Computed values

1. Ir4Ga3Al (space group P4/mmm): r2SCAN-L formation energy from the elements -0.54 eV per atom
2. RbKSnSe$_3$ (space group P-1): r2SCAN+rVV10 hole mass 11° off the a-axis 0.65 m0, hole effective mass at 8° from the c axis 6.1 m0, hole effective mass at 6° from the normal to the ac plane 16 m0
3. Sr2IrSi (space group R3m): DFT-r2SCAN formation energy from the elements -0.62 eV per atom
4. LaY$_4$ (space group I4/m): DFT-r2SCAN CIELAB lightness 80, a* coordinate in CIELAB color space -2, CIELAB b* 3, colour coordinate C* (CIELAB) 3
5. Sr$_2$Ag$_{12}$Ga$_5$ (space group R-3m): DFT-r2SCAN number of electrons in occupied 4d states per Ag atom 9.8, mean energy of the filled silver 4d states measured from the Fermi level -5.07 eV, number of electrons in occupied 4s states per Ga atom 1.3, mean energy of the filled gallium 4s states measured from the Fermi level -6.41 eV, number of electrons in occupied 4p states per Ga atom 2.6, mean energy of the filled gallium 4p states measured from the Fermi level -3.30 eV
6. KSrVO$_4$ (potassium strontium vanadate) (space group P2$_1$2$_1$2$_1$), for T = 600 K: DFT-r2SCAN a-axis lattice thermal conductivity of a single 100 nm grain 0.97 W/(m K), intragranular κ$_{lat}$ along the b axis (grain size 100 nm) 1.0 W/(m K), κ$_L$ ∥ c (within one 100 nm grain) 0.92 W/(m K)
7. Mg4IrPdIn2 (space group P-6m2): DFT-r2SCAN (remark: metallic, and in good metals electrons carry most of the heat) K/G 2.95, longitudinal sound velocity 4.29 km s⁻¹, transverse speed of sound 2.07 km s⁻¹, mean sound velocity v$_m$ 2.33 km s⁻¹, Debye temp. 258 K, minimal lattice thermal conductivity (k$_{min}$) 0.65 W/(m K)
8. Bi$_2$Ge$_3$Se$_6$ (space group Cm): r2SCAN+D4, an upper bound E$_{nonpolar}$ − E$_{polar}$ 14.1 meV per atom, energy barrier for polarization reversal 14.1 meV per atom
9. YRh$_3$B$_2$ (space group P6/mmm): DFT-r2SCAN electron-phonon coupling parameter λ$_{ep}$ 0.72, percentage of the electron-phonon coupling constant λ from the three lowest branches 55 %, critical temperature for superconductivity 4.0 K, superconducting Tc from anisotropic theory 5.0 K, McMillan T$_c$ 4.6 K, superconducting transition temperature from the Allen–Dynes formula 4.8 K
10. PdPtAgBi (space group F-43m): DFT-r2SCAN bare conduction-electron plasma energy E$_p$ 5.47 eV, lowest plasmon energy ħω_pl 11.44 eV, fraction of incident sunlight absorbed by an opaque specimen 41 %, daylight transmittance of a 10 nm film 25 %, mean imaginary part of the interband dielectric function from 800 to 2500 nm 32
11. NaAgHgGeSSe$_3$ (space group P1), (010)-plane biaxial strain: -2%: DFT-HSE06 calculated electronic band gap 1.22 eV
12. CrB-type HfNi: PBEsol with spin–orbit coupling bulk resistivity at room temperature 31.0 micro-ohm cm
13. KC$_3$ON$_4$H (space group P2$_1$/c): DFT-r2SCAN volume per atom 11.8 A^3/atom
14. BaSrIn2Sn2 (space group P63/mmc): DFT-r2SCAN volume per atom 33.5 A^3/atom
15. Ac(CN2)F (space group Cmcm): DFT-r2SCAN energy above the ground-state hull 0.0 meV per atom, crystal binding energy relative to isolated atoms 6.25 eV per atom, D$_{calc}$ 6.56 g/cm3, ΔH$_f$ (incl. SOC) -1.932 eV per atom
16. K$_3$Y$_2$NpTe$_6$ (space group C2/m): r2SCAN+rVV10 size of the spin moment per neptunium atom with spin-orbit interaction included 3.70 μ_B, net μ$_{spin}$ (SOC) 3.88 μB per formula unit
17. Fe$_2$Si (diiron silicide) (space group P-3m1), Sb in dilute solid solution: DFT-r2SCAN (remark: it replaces Si) solution energy at the solubility limit 2.34 eV, volume difference relative to the pure host 9.9 Å³ per solute atom
18. BeTe (space group P42/mnm): r2SCAN+rVV10 calculated electronic band gap 2.22 eV; vs measured: BeTe (F-43m): band gap = 2.8 eV (indirect)
19. K2Bi2Al2O7 (space group P-3m1): DFT-HSE06 calculated electronic band gap 4.50 eV
20. TlPbMnCl$_5$ (space group C2/c): r2SCAN+U+rVV10 average spin moment m$_s$ per Mn site including the moments it induces 5 μ_B
21. amorphous Al$_{20.6}$Si$_{16.2}$O$_{63.2}$: r2SCAN with HSE06's shift (remark: a learned potential made the glass) calculated optical band gap E$_g$ from the Tauc plot 6.213 eV, n at 633 nm 1.596
22. FeIrNiGa (space group F-43m): DFT-r2SCAN a 5.897 Å, D$_{calc}$ 12.19 g/cm3, mean nearest-neighbor separation 2.554 Å
23. CaSiTeO$_6$ (space group P312), ion: Mn2+: a hybrid's calculation of manganese's light (HSE06 ΔSCF on r2SCAN+U's structure, scaled to measurement) E$_{em}$(Mn²⁺) 2.419 eV
24. BaAl$_4$O$_7$ (space group Pnma): r2SCAN shifted to the HSE06 gap refractive index extrapolated to infinite wavelength 1.63, high-frequency dielectric constant 2.65, n(589 nm) 1.64, Δn (long-wavelength limit) 0.007, birefringence Δn at 589 nm 0.007, Abbe coefficient 62
25. LaFeSi2 (space group Pnma): DFT-r2SCAN number of electrons in occupied 5d states per La atom 2.4, mean energy of the filled lanthanum 5d states measured from the Fermi level -2.63 eV, number of electrons in occupied 4f states per La atom 0.2, mean energy of the filled lanthanum 4f states measured from the Fermi level -1.79 eV, number of electrons in occupied 3d states per Fe atom 6.8, mean energy of the filled iron 3d states measured from the Fermi level -2.37 eV
26. VOSe (space group C2/m): r2SCAN+rVV10 (remark: the magnetic order is undecided) largest atom-resolved magnetic moment 1.25 μ_B, magnetic polarization J 0.27 T, Fermi-level spin polarization magnitude 72 %, energetic preference for ferromagnetism over the lowest-lying alternative ordering 2 meV per magnetic atom
27. Tl$_2$CuCdF$_6$ (space group I4/mmm): r2SCAN+U size of the spin moment per copper atom with spin-orbit interaction included 0.80 μ_B
28. Be$_2$(BO$_3$)(OH)·H$_2$O (space group P1), conduction electrons: r2SCAN with spin–orbit coupling Seebeck coefficient S at T = 900 K and doping concentration 1e+18 cm⁻³ -558 μV K⁻¹, Seebeck coefficient S at T = 900 K and doping concentration 1e+19 cm⁻³ -361 μV K⁻¹, Seebeck coefficient S at T = 900 K and doping concentration 1e+20 cm⁻³ -175 μV K⁻¹
29. K3BAs2 (space group C2/c): r2SCAN+rVV10 mean phonon frequency ⟨ω⟩ for K atoms 103 cm⁻¹, mean phonon frequency ⟨ω⟩ for B atoms 542 cm⁻¹, mean phonon frequency ⟨ω⟩ for As atoms 123 cm⁻¹
30. La3MgBi5 (space group P63/mcm): r2SCAN+rVV10 interband contribution to ε$_2$ at 3 eV 16, interband contribution to ε$_2$ at 5 eV 7.7
31. Zn3Ga2Se6 (space group R3), neutral Ga vacancy (site 2 of 2), 44-atom cell, from the pure elements: MACE-MPA-0 (machine-learned potential) E$_{form}$ 3.59 eV
32. CaZn$_3$O$_4$ (space group Cm): DFT-r2SCAN (remark: signs depend on the cell's orientation) lattice contribution to the linear electro-optic coefficient r$_{13}$ 0.04 pm/V, lattice contribution to the linear electro-optic coefficient r$_{51}$ 0.09 pm/V, lattice contribution to the linear electro-optic coefficient r$_{33}$ -0.13 pm/V, lattice contribution to the linear electro-optic coefficient r$_{23}$ -0.49 pm/V, lattice contribution to the linear electro-optic coefficient r$_{62}$ 0.20 pm/V, lattice contribution to the linear electro-optic coefficient r$_{21}$ -0.03 pm/V